Computed values

Crystal  Symmetry  Case  measured  Functional  Result
hcp Ti  -  -  Sommerfeld coefficient 3.35 mJ/(mol K²) (normal state, low-temperature heat capacity)  r2SCAN with the coupling to phonons  Sommerfeld constant from r2SCAN with any spin-orbit coupling correction included 2.86 mJ/(mol K²)
AlB2-type ScB₂  P6/mmm  spin-orbit: if heavy  Sommerfeld coefficient 2.199 mJ/(mol K²)  r2SCAN with the coupling to phonons  Sommerfeld constant from r2SCAN with any spin-orbit coupling correction included 2.62 mJ/(mol K²)
L12 LaSn₃  -  -  Sommerfeld coefficient 11.6 mJ/(mol K²)  Eliashberg theory (on r2SCAN's linear response, with PBEsol's spin-orbit correction)  Sommerfeld constant from r2SCAN with any spin-orbit coupling correction included 12.39 mJ/(mol K²); anisotropic Eliashberg Tc (r2SCAN, with any spin-orbit correction) 6.2 K; λep (r2SCAN, with any SOC correction) 1.09; superconducting critical temperature Tc (isotropic Migdal–Eliashberg, r2SCAN, with any spin–orbit coupling correction) 6.1 K; relative width of the superconducting gap distribution on the Fermi surface in r2SCAN, with any spin-orbit coupling correction 23 %; clean-limit λL (r2SCAN, SOC-corrected where applicable) 42 nm
NaCl-type YS  -  spin-orbit: if heavy  Sommerfeld coefficient 3 mJ/(mol K²) (single crystal, low-temperature specific heat)  r2SCAN with the coupling to phonons  Sommerfeld constant from r2SCAN with any spin-orbit coupling correction included 3.63 mJ/(mol K²)
LaSi2  P6/mmm  spin-orbit: if heavy  LaSi2 (ThSi2 type, I41/amd): Sommerfeld coefficient 6 mJ/(mol K²) (polycrystal)  r2SCAN with the coupling to phonons  Sommerfeld constant from r2SCAN with any spin-orbit coupling correction included 10.48 mJ/(mol K²)
Ti₂GeC MAX phase  P6₃/mmc  -  Sommerfeld coefficient 4.8 mJ/(mol K²) (at low temperatures, from the heat capacity)  r2SCAN with the coupling to phonons  Sommerfeld constant from r2SCAN with any spin-orbit coupling correction included 5.43 mJ/(mol K²)
Li2IrSi3  P63/mmc  -  electron–phonon coupling constant 0.52 (polycrystal, by McMillan's formula, McMillan formula from Tc = 3.7 K and calorimetric Debye temperature); Li2IrSi3 (phase not stated): superconducting temperature 3.8 K; Li2IrSi3 (trigonal, P31c): Sommerfeld coefficient 5.298 mJ/(mol K²) (specific heat)  Eliashberg theory (on r2SCAN's linear response, with PBEsol's spin-orbit correction)  Sommerfeld constant from r2SCAN with any spin-orbit coupling correction included 5.54 mJ/(mol K²); anisotropic Eliashberg Tc (r2SCAN, with any spin-orbit correction) 2.6 K; electron-phonon coupling constant 0.53; superconducting transition temperature from isotropic Eliashberg theory 2.4 K; relative width of the superconducting gap distribution on the Fermi surface in r2SCAN, with any spin-orbit coupling correction 44 %; clean-limit λL (r2SCAN, SOC-corrected where applicable) 61 nm
fluorite-type CoSi₂  Fm3̄m  -  Sommerfeld coefficient 3.69 mJ/(mol K²) (low-temperature specific heat)  r2SCAN with the coupling to phonons  Sommerfeld constant from r2SCAN with any spin-orbit coupling correction included 3.15 mJ/(mol K²)
monoclinic TiNb₃  P2/m  -  Ti0.25Nb0.75 (alloy, Im-3m): Sommerfeld coefficient 10.22 mJ/(mol K²) (low-temperature specific heat)  r2SCAN with the coupling to phonons  Sommerfeld constant from r2SCAN with any spin-orbit coupling correction included 29.57 mJ/(mol K²)
orthorhombic WB  -  -  superconducting temperature 2.8 K (by magnetic measurements); WB (I41/amd): Sommerfeld coefficient 2.12 mJ/(mol K²)  Eliashberg theory (on r2SCAN's linear response, with PBEsol's spin-orbit correction)  Sommerfeld constant from r2SCAN with any spin-orbit coupling correction included 3.13 mJ/(mol K²); anisotropic Eliashberg Tc (r2SCAN, with any spin-orbit correction) 6.7 K; electron-phonon coupling constant 0.69; superconducting transition temperature from isotropic Eliashberg theory 6.3 K; relative width of the superconducting gap distribution on the Fermi surface in r2SCAN, with any spin-orbit coupling correction 47 %; clean-limit λL (r2SCAN, SOC-corrected where applicable) 36 nm
C54 TiSi₂  -  spin-orbit: if heavy  Sommerfeld coefficient 3.36 mJ/(mol K²) (from 1.6 to 22 K, from the heat capacity, on a single crystal)  r2SCAN with the coupling to phonons  Sommerfeld constant from r2SCAN with any spin-orbit coupling correction included 3.26 mJ/(mol K²)
CsCl-type FeSi  -  -  FeSi (cubic, P213): Sommerfeld coefficient 5.1 mJ/(mol K²) (linear term below 0.1 K, from defect-induced carriers)  r2SCAN with the coupling to phonons  Sommerfeld constant from r2SCAN with any spin-orbit coupling correction included 0.27 mJ/(mol K²)
RuB2  Pmmn  -  Sommerfeld coefficient 1.65 mJ/(mol K²) (from 0.085 to 3 K, from the heat capacity, on a polycrystal)  r2SCAN with the coupling to phonons  Sommerfeld constant from r2SCAN with any spin-orbit coupling correction included 1.77 mJ/(mol K²)
413 MAX phase AlTi₄N₃  -  -  Sommerfeld coefficient 8.08 mJ/(mol K²)  r2SCAN with the coupling to phonons  Sommerfeld constant from r2SCAN with any spin-orbit coupling correction included 2.76 mJ/(mol K²)
L12 ZrAl₃  Pm3̄m  spin-orbit: if heavy  ZrAl3 (tetragonal, I4/mmm): Sommerfeld coefficient 2.7 mJ/(mol K²)  r2SCAN with the coupling to phonons  Sommerfeld constant from r2SCAN with any spin-orbit coupling correction included 5.30 mJ/(mol K²)
MnP-type NiSi  Pnma  -  Sommerfeld coefficient 1.73 mJ/(mol K²)  r2SCAN with the coupling to phonons  Sommerfeld constant from r2SCAN with any spin-orbit coupling correction included 1.42 mJ/(mol K²)